{"formula": "LiLuNiSn", "sg": "F-43m", "xc": "HSE06 hybrid DFT", "remark": "without LO-TO splitting", "highest optical phonon frequency at Γ [1/cm]": 381}
{"formula": "Sr₂Ag₈ZnHg", "sg": "No. 187", "xc": "DFT (PBEsol)", "remark": "without LO-TO splitting", "highest optical phonon frequency at Γ [1/cm]": 216}
{"formula": "Hf4Nb4ZnIn", "sg": "Cmmm", "xc": "DFT (PBEsol)", "remark": "without LO-TO splitting", "highest optical phonon frequency at Γ [1/cm]": 222}
{"formula": "Na₂BaSrSb₂", "sg": "No. 115", "case": "constrained to the Na₂BaSrAs₂ lattice", "xc": "N12", "remark": "without LO-TO splitting", "highest optical phonon frequency at Γ [1/cm]": 179}
{"formula": "C₂CdN₂S₂", "sg": "No. 14", "xc": "HSE06+D3(BJ)", "remark": "without LO-TO splitting", "highest optical phonon frequency at Γ [1/cm]": 2236}
{"formula": "K₂CdZnF₆", "sg": "No. 225", "xc": "HSE06 hybrid DFT", "remark": "without LO-TO splitting", "highest optical phonon frequency at Γ [1/cm]": 521}
{"formula": "WMoO₆", "sg": "No. 7", "xc": "r2SCAN+U", "remark": "without LO-TO splitting", "highest optical phonon frequency at Γ [1/cm]": 1050}
{"formula": "Li₂CuGaF₆", "sg": "No. 12", "xc": "DFT (PBEsol)", "remark": "without LO-TO splitting", "highest optical phonon frequency at Γ [1/cm]": 576}
{"formula": "CaScCuTe₃", "sg": "No. 63", "xc": "PET-OMAD-S (machine-learned potential)", "remark": "without LO-TO splitting", "highest optical phonon frequency at Γ [1/cm]": 230}
{"formula": "LaGaO₂S", "sg": "No. 99", "xc": "r2SCAN meta-GGA", "remark": "has imaginary modes; without LO-TO splitting", "highest optical phonon frequency at Γ [1/cm]": 477}
{"formula": "ZrIrCu", "sg": "No. 63", "case": "at a pressure of 15 GPa", "xc": "r2SCAN meta-GGA", "remark": "without LO-TO splitting", "highest optical phonon frequency at Γ [1/cm]": 263}
{"formula": "TaAs2", "sg": "P6422", "xc": "optB88-vdW", "remark": "without LO-TO splitting", "highest optical phonon frequency at Γ [1/cm]": 202, "measured": "TaAs2 (C2/m): highest zone-centre phonon = 286 cm⁻¹ (by Raman scattering, on a single crystal)"}
{"formula": "Li₂CoGeS₄", "sg": "No. 7", "xc": "r2SCAN meta-GGA", "remark": "without LO-TO splitting", "highest optical phonon frequency at Γ [1/cm]": 398}
{"formula": "Pb₂Si₃Ge₅", "sg": "No. 160", "xc": "r2SCAN meta-GGA", "remark": "without LO-TO splitting", "highest optical phonon frequency at Γ [1/cm]": 387}
{"formula": "Y2MgMnO6", "sg": "P21/c", "xc": "r2SCAN+U", "remark": "without LO-TO splitting", "highest optical phonon frequency at Γ [1/cm]": 684}
{"formula": "BaAg2CuF6", "sg": "P21/c", "xc": "r2SCAN meta-GGA", "remark": "has imaginary modes; without LO-TO splitting", "highest optical phonon frequency at Γ [1/cm]": 481}
{"formula": "La₃LuO₆", "sg": "No. 156", "xc": "r2SCAN meta-GGA", "remark": "without LO-TO splitting", "highest optical phonon frequency at Γ [1/cm]": 552}
{"formula": "Zr₆Ni₇Al₁₆", "sg": "No. 225", "xc": "r2SCAN meta-GGA", "remark": "has imaginary modes; without LO-TO splitting", "highest optical phonon frequency at Γ [1/cm]": 398}
{"formula": "Al₂BiSe", "sg": "No. 166", "xc": "PET-MAD-S 1.6 (machine-learned potential)", "remark": "without LO-TO splitting", "highest optical phonon frequency at Γ [1/cm]": 274}
{"formula": "C₂₀H₁₀CoN₁₂", "sg": "No. 2", "xc": "r2SCAN+rVV10", "remark": "without LO-TO splitting", "highest optical phonon frequency at Γ [1/cm]": 3209}
{"formula": "BiGaCrO₅", "sg": "No. 15", "xc": "r2SCAN+U", "remark": "has imaginary modes; without LO-TO splitting", "highest optical phonon frequency at Γ [1/cm]": 759}
{"formula": "SnGeSi", "sg": "No. 164", "case": "strained +3.6% in shear between [112̄0] and [11̄00]", "xc": "HSE06 hybrid DFT", "remark": "without LO-TO splitting", "highest optical phonon frequency at Γ [1/cm]": 436}
{"formula": "IrTeBr", "sg": "No. 156", "xc": "DFT-LDA", "remark": "without LO-TO splitting", "highest optical phonon frequency at Γ [1/cm]": 227}
{"formula": "Hg₂Ga₂Se₃Te", "sg": "No. 160", "case": "constrained to the In₂Ga₂Se₃Te lattice", "xc": "rVV10", "remark": "without LO-TO splitting", "highest optical phonon frequency at Γ [1/cm]": 258}